r²SCAN gives LiFeN (Pmn21) a theoretical density of 3.99 g/cm³, an energy above the convex hull of competing phases of -7 meV/atom and a crystal binding energy relative to isolated atoms of 4.10 eV/atom.
r2SCAN+rVV10 gives YZn12 (I4/mmm) a theoretical density of 7.50 g/cm³, an energy above the convex hull of competing phases of 0 meV/atom, a crystal binding energy relative to isolated atoms of 2.11 eV/atom and a D(EF) of 0.18 per eV per atom.
r²SCAN gives byströmite (magnesium antimonate) a computed minimum direct energy gap of 2.115 eV. In the lab, it shows an optical gap of 4.05 eV (the middle of three measurements from 3.86 to 4.3 eV, at an unstated temperature).
r2SCAN+rVV10 predicts that Li2BaZnAs2 (P21/c) has a theoretical density of 4.84 g/cm³, an energy above the convex hull of competing phases of -26 meV/atom and a crystal binding energy relative to isolated atoms of 3.17 eV/atom.
r²SCAN predicts that hexagonal potassium hexafluoromanganate(IV) has a V/N of 14.3 Å³ per atom.
PBEsol gives B2AsSb (P-4m2) (+3% biaxial strain in the (100) plane, other dimensions held) a computed E_gap of 0.61 eV.
r2SCAN+rVV10 gives RbAlGe2Te6 (P1) a formation energy from the elements of -0.42 eV/atom.
PET-MAD-S 1.6 (machine-learned potential) predicts that SrLa (P-6m2) has a G_Hill of 9.36 GPa, an E_VRH of 23.44 GPa, a structural energy difference relative to the Cmmm form of -4.71 meV/atom, a νH of 0.252, a polycrystalline longitudinal sound velocity of 2.528 km s⁻¹ and a vt (polycrystal) of 1.456 km s⁻¹.
r2SCAN+rVV10, for the best-conducting or the mean polarisation predicts that LuRh3 (Pm-3m) has an energy of the first plasmon for the polarisation of highest conductivity or averaged over polarisations of 3.22 eV.
r²SCAN predicts that Li4TiTcO6 (C2) has a formation energy from the elements of -2.43 eV/atom.
r²SCAN predicts that palladium diphosphide (I-42d) has a V/N of 16.8 Å³ per atom.
PBEsol with the coupling to phonons gives Ti3C2N (P63/mmc) an electronic heat capacity coefficient γel of 5.78 mJ/(mol K²).
r²SCAN predicts that D022 titanium trialuminide (I4/mmm) (+1.5% biaxial strain in the (001) plane) has a near-Fermi-level density of states (DOS, window half-width ≈ 0.2 eV) of 0.444 states/eV per atom, an average Fermi velocity of 4.647 10⁵ m/s, an orientationally averaged unscreened plasma frequency of 4.288 eV, an intraband plasma energy for polarisation parallel to the basal plane of 4.389 eV, an intraband plasma energy for polarisation parallel to the c axis of 4.077 eV and a direction-averaged resistivity scaling figure of merit (ρ0λ) of 14.26 10⁻¹⁶ Ω m².
PBE gives full-Heusler Co2HfSn a largest atomic magnetic moment of 1.08 Bohr magnetons, a net magnetization of 0.38 T, a spin polarization ratio at the Fermi energy (absolute value) of 100 % and an E(lowest non-FM order) − E(FM) of 70 meV per magnetic atom. Experimentally, Co2HfSn (Fm-3m) has a saturation moment per atom of 0.5025 μB (polycrystal, SQUID magnetometry).
PBEsol gives GaAlN2 (P3m1) a min. optical phonon freq. at Γ (imag. as negative) of 181.0 cm-1, an average lattice thermal conductivity at 300 K of 169.6 W m-1 K-1, a κph(300 K) perpendicular to the c axis of 195.0 W m-1 K-1, a c-axis phonon thermal conductivity κph at T = 300 K of 118.7 W m-1 K-1 and a κl,avg (300 K, no isotope scattering) of 182.3 W m-1 K-1.
r²SCAN gives bismuth(III) oxide (C2/c) a theoretical density of 9.15 g/cm³, an energy above the convex hull of competing phases of 43 meV/atom and a crystal binding energy relative to isolated atoms of 3.86 eV/atom. When Bi2O3 (P21/c) is measured, the cohesive energy is 1735.6 kJ/mol, or 3.5977 eV per atom (298 K, standard enthalpy of atomisation). When Bi2O3 (monoclinic, P21/c) is measured, the density is 9200 kg/m³.